Formula & Symmetry & System & Functional & Remark & Result & expt. \\
\hline
tetragonal MgCdGe2As4 & No. 82 & - & r²SCAN+rVV10 & - & mean on site force constant (Mg) 98 N/m; mean on site force constant (Cd) 92 N/m; mean on site force constant (Ge) 184 N/m; mean on site force constant (As) 157 N/m & - \\
monoclinic InRhBr6 & No. 5 & - & r²SCAN+rVV10 & - & hole mass (at 18° from the normal to the bc plane) 1.2 m_e; hole mass (at 18° from c) 2.0 m_e; hole mass (along b) 16 m_e & - \\
orthorhombic BiSF & No. 62 & - & r²SCAN+rVV10 & - & energy above hull 3 meV/atom; cohesive energy 3.61 eV/atom; density 7.71 g/cm³; formation energy with spin-orbit coupling -1.303 eV/atom & - \\
rhombohedral YSc2MgAu4 & No. 166 & - & r2SCAN & - & energy of formation -0.81 eV per atom & - \\
triclinic NaZn(OH)3·3H2O & No. 2 & - & r²SCAN+rVV10 & - & elastic constant (C11) 50.3 GPa; elastic constant (C12) 22.6 GPa; elastic constant (C13) 17.5 GPa; elastic constant (C22) 64.5 GPa; elastic constant (C23) 25.7 GPa; elastic constant (C33) 49.9 GPa & - \\
monoclinic CrP4 & No. 15 & - & r2SCAN & - & rms displacement at 298 K (Cr, a) 0.056 Å; rms displacement at 298 K (Cr, b) 0.056 Å; rms displacement at 298 K (Cr, c) 0.074 Å; rms displacement at 298 K (P, a) 0.062 Å; rms displacement at 298 K (P, b) 0.066 Å; rms displacement at 298 K (P, c) 0.072 Å & - \\
tetragonal AlTaO4 & No. 109 & interstitial hydrogen (H_i), under the most favorable growth conditions for the defect & r²SCAN with HSE06 band edges & - & formation energy with Fermi level at valence band top (charge +1) -1.78 eV; formation energy with Fermi level at valence band top (charge 0) 1.87 eV; formation energy with Fermi level at valence band top (charge -1) 6.13 eV & - \\
C5H6ClCrNO3 & Cc & - & r²SCAN+rVV10 & - & hole mass (at 11° from [10−1]) 15 m_e; hole mass (along b) 32 m_e; hole mass (at 21° from [101]) 33 m_e & - \\
monoclinic Na2UTe2O10 & No. 12 & holes & r²SCAN + spin-orbit coupling & The holes are so heavy that they may hop rather than move in bands, which the calculation assumes & highest power factor over relaxation time (300 K) 9.2 ×10¹⁰ W/(m K² s); highest power factor over relaxation time (600 K) 12 ×10¹⁰ W/(m K² s); highest power factor over relaxation time (900 K) 12 ×10¹⁰ W/(m K² s) & - \\
rhombohedral Sb2Te2S & No. 166 & - & HSE06 & - & calculated layer band gap 1.15 eV & - \\
tetragonal RuCu3Co5 & No. 119 & - & PBEsol & - & calculated band gap 0.00 eV & - \\
KCoRhSe3 & P21/m & - & r2SCAN & - & net moment 0.00 μB per atom & - \\
ScSi on AlN(0001) & - & - & r²SCAN with HSE06 band edges & this method failed its lab check & electron barrier 2.18 eV; hole barrier 3.43 eV & - \\
tetragonal Cu2MgSiS4 & No. 121 & - & r2SCAN & - & energy above hull 3 meV/atom; cohesive energy 4.09 eV/atom; density 3.44 g/cm³ & Cu2MgSiS4 (orthorhombic, Pmn21): density = 3.392 g/cm³ (from X-ray cell) \\
cubic perovskite RbUO3 & - & - & r²SCAN+U & - & largest atomic moment 0.94 μB; magnetisation 0.00 T; lead of parallel spins over the best other order -16 meV per magnetic atom & ordered moment = 0.2 μB (for U, roughly, at a low temperature, by neutron diffraction, on a powder) \\
tetragonal SrIr2In2 & No. 139 & - & HSE06 & - & density of states within about 0.2 eV of the Fermi level 0.354 states/eV per atom; shear modulus (Hill average) 37.45 GPa; Young's modulus (Hill average) 100.7 GPa; elastic constant C11 160.5 GPa; elastic constant C12 55.74 GPa; elastic constant C13 92.07 GPa & - \\